hexagonal PrPdP (space group P63/mmc); PBEsol, quasi-harmonic to first order, at constant pressure, with the electrons' part, if any; molar heat capacity Cp at room temperature using the PBEsol functional 72.3 J/(mol K)
Mg4AgAu3Sb4 (space group P-43m); PET-OMAD-S (machine-learned potential); average linear thermal expansion coefficient at room temperature 18.07 ppm/K; Grüneisen coefficient at a temperature of 300 K 2.073; heat capacity Cp at room temperature 297.6 J/(mol K); S at 298.15 K 484.3 J/(mol K)
trigonal AuPd2In (space group P-3m1); DFT (PBEsol); S at 298.15 K 169.80 J/(mol K)
tetragonal Ge2C (space group I41/amd); PET-OMAD-S (machine-learned potential); lowest optical-branch frequency at the BZ center (negative for an imaginary mode) 112.4 cm⁻¹; average linear thermal expansion coefficient at room temperature 5.206 ppm/K; Grüneisen coefficient at a temperature of 300 K 0.843; heat capacity Cp at room temperature 60.33 J/(mol K); S at 298.15 K 68.13 J/(mol K)
CsCl-type CaPd (space group Pm-3m); PET-OMAD-S (machine-learned potential); average linear thermal expansion coefficient at room temperature 18.72 ppm/K; Grüneisen coefficient at a temperature of 300 K 1.747; heat capacity Cp at room temperature 49.58 J/(mol K); S at 298.15 K 84.68 J/(mol K)
tetragonal InGa2AlP4 (space group P-4m2); PET-OMAD-S (machine-learned potential); lowest optical-branch frequency at the BZ center (negative for an imaginary mode) 62.49 cm⁻¹; average linear thermal expansion coefficient at room temperature 4.413 ppm/K; Grüneisen coefficient at a temperature of 300 K 0.589; heat capacity Cp at room temperature 175.36 J/(mol K); S at 298.15 K 218.08 J/(mol K)
rock-salt PaAs; PBEsol, quasi-harmonic to first order, at constant pressure, with the electrons' part, if any; molar heat capacity Cp at room temperature using the PBEsol functional 50.0 J/(mol K)
cubic PbCrO3 (space group Pm-3m); PBEsol+DMFT at 600 K; magnetic-ion character at the poorer band edge in DMFT, set to 0 if gapless or if a wide band determines the gap 0.0 %; electronic heat capacity coefficient by DMFT 27.5 mJ/(mol K²)
orthorhombic SrNi3O6 (space group Cmcm), element: Ni; a learned potential, harmonic, at constant volume, on a structure that the potential relaxed and DFT didn't; harmonic heat capacity at 298 K by a learned potential 180 J/(mol K)
cubic Laves phase LaAl2 (space group Fd-3m); PBEsol with the coupling to phonons; linear specific heat coefficient 7.64 mJ/(mol K²); vs experimental value: Sommerfeld coefficient = 11.01 mJ/(mol K²) (cubic Laves, specific heat)
CeTaC2 (space group C2/m); r²SCAN, harmonic; ratio of the frequencies just above and just below the lowest phonon gap in r2SCAN (1 for a gapless spectrum) 1.47; zero-point energy (r2SCAN) 58.7 meV atom⁻¹; phonon entropy at 298 K calculated with r2SCAN 88.8 J/(mol K)
tetragonal YAg2 (space group I4/mmm); PET-OMAD-S (machine-learned potential); S at 298.15 K 127.47 J/(mol K)
scheelite-type LuPO4; PBEsol, quasi-harmonic to first order, at constant pressure; molar heat capacity Cp at room temperature using the PBEsol functional 101.4 J/(mol K); vs experimental value: LuPO4 (I41/amd): heat capacity = 99.72 J/(mol K) (298.15 K, fit to adiabatic and drop calorimetry)
tetragonal SrS3 (space group P-421m); r²SCAN, quasi-harmonic to first order, at constant pressure; r2SCAN isobaric heat capacity at room temperature 94.0 J/(mol K)
Ho2AlGe2 (space group P4/mbm); PBEsol, quasi-harmonic to first order, at constant pressure, with the electrons' part, if any; molar heat capacity Cp at room temperature using the PBEsol functional 123.0 J/(mol K)
rock-salt CaTe (space group Fm-3m); DFT (PBE); average linear thermal expansion coefficient at room temperature 16.82 ppm/K; Grüneisen coefficient at a temperature of 300 K 1.529; heat capacity Cp at room temperature 49.52 J/(mol K); S at 298.15 K 83.20 J/(mol K); vs experimental value: standard entropy = 80.8 J/(mol K) (298 K)
hexagonal Li4Sr3CaAs4 (space group P63/mmc); a learned potential, harmonic, at constant volume, on a structure that the potential relaxed and DFT didn't; harmonic heat capacity at 298 K by a learned potential 271 J/(mol K)
monoclinic Cs2Li3I5 (space group C2/m), element: Li; PET-MAD, harmonic (on a structure that the potential relaxed and DFT didn't); upper edge divided by lower edge of the lowest-frequency gap in the phonon spectrum computed with a machine-learning force field (1 without a gap) 1.42; ZPE (MLIP) 19.7 meV atom⁻¹; vibrational entropy at 298 K by a learned potential 511 J/(mol K); harmonic heat capacity at 298 K by a learned potential 240 J/(mol K); centroid of the Li partial VDOS from a machine-learned force field (MLFF) 229 cm⁻¹; one-dimensional root-mean-square displacement of lithium at 298 K (MLIP) 0.256 angstrom
monoclinic Ca2ZnGe (space group P21/m); r²SCAN, harmonic, at constant volume; constant-volume heat capacity at 298 K (r2SCAN, harmonic approximation) 95.6 J/(mol K)
tetragonal SrLa2Ti2O7 (space group I4/mmm), double counting: following, kelvin: 600; PBEsol+DMFT at 600 K; magnetic-ion character at the poorer band edge in DMFT, set to 0 if gapless or if a wide band determines the gap 0.0 %; electronic heat capacity coefficient by DMFT 22 mJ/(mol K²)
LuNiB4 (space group Cmmm); PBEsol, quasi-harmonic to first order, at constant pressure, with the electrons' part, if any; molar heat capacity Cp at room temperature using the PBEsol functional 102.6 J/(mol K)
orthorhombic LiGdO2 (space group Pnma); a learned potential, harmonic, at constant volume, on a structure that the potential relaxed and DFT didn't; harmonic heat capacity at 298 K by a learned potential 79.6 J/(mol K)
rhombohedral Ni3Tl2S2 (space group R-3m), element: Ni; PBEsol, harmonic; edge ratio ν_high/ν_low of the lowest-frequency vibrational band gap calculated with PBEsol (1 if no gap opens) 1.32; E_ZPE from PBEsol phonons 32.9 meV atom⁻¹; S_vib (298 K, PBEsol) 249.9 J/(mol K); constant-volume heat capacity at 298 K (PBEsol, harmonic approximation) 161.0 J/(mol K); Ni-projected mean phonon frequency from PBEsol 171 cm⁻¹; single-axis r.m.s. vibration amplitude of nickel at 298 K calculated with the PBEsol functional 0.099 angstrom
hexagonal Hf3TaB8 (space group P6/mmm); PET-OMAD-S (machine-learned potential); average linear thermal expansion coefficient at room temperature 6.621 ppm/K; Grüneisen coefficient at a temperature of 300 K 1.562; heat capacity Cp at room temperature 202.3 J/(mol K); S at 298.15 K 183.6 J/(mol K)
tetragonal Ga2PN (space group P-4m2); DFT (PBEsol); average linear thermal expansion coefficient at room temperature 5.678 ppm/K; Grüneisen coefficient at a temperature of 300 K 0.910; heat capacity Cp at room temperature 82.40 J/(mol K); S at 298.15 K 89.56 J/(mol K)
orthorhombic K2Au2ZrTe4 (space group C222); r²SCAN+rVV10, harmonic, at constant volume; constant-volume heat capacity at 298 K (r2SCAN, harmonic approximation) 218.7 J/(mol K)
L21 ScNi2Al; PBEsol, quasi-harmonic to first order, at constant pressure; molar heat capacity Cp at room temperature using the PBEsol functional 95.2 J/(mol K)
calcite-type InBO3 (space group R-3c); PET-OMAD-S (machine-learned potential); lowest optical-branch frequency at the BZ center (negative for an imaginary mode) 154.8 cm⁻¹; average linear thermal expansion coefficient at room temperature 4.450 ppm/K; Grüneisen coefficient at a temperature of 300 K 0.804; heat capacity Cp at room temperature 81.45 J/(mol K); S at 298.15 K 79.80 J/(mol K)
MnZr6I12 (space group R-3); PBEsol, quasi-harmonic to first order, at constant pressure, with the electrons' part, if any; molar heat capacity Cp at room temperature using the PBEsol functional 469 J/(mol K)
trigonal GaAlP2 (space group P3m1); DFT (PBEsol); S at 298.15 K 96.08 J/(mol K)
perovskite YTiO3 (space group Pnma); r²SCAN+U, harmonic; vibrational contribution to the entropy at T = 298 K from r2SCAN with a Hubbard U correction 94.5 J/(mol K); min ωph(q) over cell-doubling q (r2SCAN+U, < 0 if imaginary) 80 cm⁻¹; first phononic bandgap edge ratio f_upper/f_lower from r2SCAN+U (1 when there is no gap) 1; ω_max(Γ) (r2SCAN+U, no LO-TO splitting) 643 cm⁻¹; imaginary soft-mode frequency from r2SCAN with a Hubbard U correction (most negative value, 0 if none) 0 cm⁻¹; lowest optical phonon frequency at Γ from r2SCAN+U (negative if imaginary) 110 cm⁻¹; vs experimental value: highest zone-centre phonon = 650 cm⁻¹ (single crystal, 80 K, polarized Raman scattering)
tetragonal Ti3NiH (space group P42/mmc), element: H; a learned potential, harmonic, on a structure that the potential relaxed and DFT didn't; upper edge divided by lower edge of the lowest-frequency gap in the phonon spectrum computed with a machine-learning force field (1 without a gap) 3.36; ZPE (MLIP) 79.0 meV atom⁻¹; vibrational entropy at 298 K by a learned potential 128.0 J/(mol K); centroid of the H partial VDOS from a machine-learned force field (MLFF) 1398 cm⁻¹